We ran r²SCAN on Zr3Ag in Imm2 and found that its density of states at the Fermi level is 1.04 per eV per atom. When K2FeP2S6 in P21/c is calculated with r2SCAN and HSE06, the vibrational frequency with the highest IR intensity is 587 1/cm, the intensity of the strongest IR band is 1495 km/mol, the total intensity of the IR-active modes is 3158 km/mol and the highest longitudinal-optic (LO) polar mode frequency is 641 1/cm. We ran r2SCAN + spin-orbit coupling on VCu2 in P6/mmm and found that its local orbital moment on V for spin quantisation along the c axis is -0.012 Bohr magnetons and its V orbital magnetic moment (spin quantization axis along a) is -0.008 Bohr magnetons. We ran r2SCAN with HSE06 band edges on a Pt interstitial (Pt<sub>i</sub>) in bismuth platinate pyrochlore and found that its ZPL (h⁺ capture at q = -3) is 1.47 eV, its relaxation energy for hole capture in charge state -3 is 0.64 eV, its mean phonon energy E<sub>ph</sub> for capture of a hole by the -3 charge state is 20 meV, its lower bound to the Huang-Rhys S factor for hole capture at a centre in charge state -3 is 31.8, its classical barrier for nonradiative hole capture in charge state -3 is 0.27 eV and its E<sub>em</sub> (radiative h⁺ capture, initial charge -3) is 0.83 eV. We ran r²SCAN on tetragonal TaNb<sub>4</sub>Mn<sub>4</sub>P<sub>4</sub> (tantalum niobium manganese phosphide) in I4/m and found that its D<sub>calc</sub> is 8.32 g/cm^3, its energy relative to the most stable decomposition products is 15 meV/atom, its cohesive energy (E<sub>coh</sub>) is 5.42 eV/atom and its total DOS at the Fermi energy is 0.51 per eV per atom. We ran HSEsol on Mn2AlB2 MAB phase in Cmmm (+2% biaxial strain in the (001) plane) (remark: doubtful: the run may have ended in a false, metastable or unconverged electronic or spin state) and found that its near-Fermi-level density of states (DOS, window half-width ≈ 0.2 eV) is 0.113 states/eV per atom, its spin polarization near the Fermi level is 93.58 % and its maximum local spin moment is 0.623 Bohr magnetons. When unstrained Mn2AlB2 (Cmmm) is measured, the ordered moment is 0.71 μB (for Mn, 1.6 K, neutron powder diffraction). When HfV2O6 in Cm is calculated with r2SCAN+U, the stiffness matrix element C<sub>46</sub> is 5.5 GPa. When triclinic C<sub>14</sub>H<sub>12</sub>Br<sub>4</sub> in P-1 is calculated with r2SCAN+rVV10, the convex hull distance ΔE<sub>hull</sub> is 108 meV/atom, the cohesive energy (E<sub>coh</sub>) is 4.78 eV/atom and the D<sub>calc</sub> is 2.30 g/cm^3. When UBiSb in P4/nmm is calculated with r2SCAN+rVV10, the PDOS(E<sub>F</sub>) of uranium 6d orbitals per eV per atom of U is 0.16, the PDOS(E<sub>F</sub>) of uranium 5f orbitals per eV per atom of U is 0.82, the PDOS(E<sub>F</sub>) of bismuth 6s orbitals per eV per atom of Bi is 0.042, the PDOS(E<sub>F</sub>) of bismuth 6p orbitals per eV per atom of Bi is 0.28, the PDOS(E<sub>F</sub>) of antimony 5s orbitals per eV per atom of Sb is 0.005 and the PDOS(E<sub>F</sub>) of antimony 5p orbitals per eV per atom of Sb is 0.18. When NaZnVF6 in P-31c is calculated with r2SCAN+U, the density of states effective mass for electrons is 9.1 mₑ, the N<sub>C</sub> (300 K) is 6.8e+20 cm^-3, the ΔE to next CB (same spin) is 0.00 eV, the energy separation to the opposite-spin conduction band minimum is 1.19 eV, the effective hole mass for density of states calculations is 25 mₑ and the 300 K effective density of valence-band states N<sub>V</sub> is 3.1e+21 cm^-3. We ran HSE06 on Ca2P2S6 in P21/c and found that its theoretical smallest direct band-gap energy E<sub>g</sub>,dir is 4.26 eV and its theoretical band gap with SOC is 4.22 eV. We ran HSE06 on trigonal CsFeIO<sub>6</sub> in P312 and found that its theoretical E<sub>gap</sub> is 1.5 eV. When tetragonal ZrSnS<sub>4</sub> (zirconium tin sulfide) in P-4m2 (-2% uniaxial strain along [001]) is calculated with HSE06, the avg. transverse strain ε<sub>T</sub> is 0.601 %. We ran r2SCAN+rVV10 on the zinc-blende magnesium selenide (1 0 0) surface (outermost layer half a plane of Mg, subsurface Se) and found that its lowest empty surface level below the bottom of the conduction band is 0.18 eV and its directionally averaged tensile surface stress is -0.3 N/m. When the (1 0 0) face of tetragonal ZrTa<sub>2</sub>WC<sub>4</sub> (zirconium tantalum tungsten carbide) in I-4m2 (6.7 Å film) is calculated with r²SCAN, the near-Fermi-level density of states (DOS, window half-width ≈ 0.2 eV) is 0.335 states/eV per atom. We ran r²SCAN on ScAg3 in Pm-3n and found that its bare Drude plasma energy is 2.59 eV, its ħω of the lowest plasmon is 10.11 eV, its interband absorption edge is 0.52 eV, its −ε<sub>1</sub>/ε<sub>2</sub> at 633 nm is 0.40, its solar-weighted absorptance of an optically thick sample is 42 % and its light transmittance τ<sub>v</sub> of a 10 nm layer is 25 %.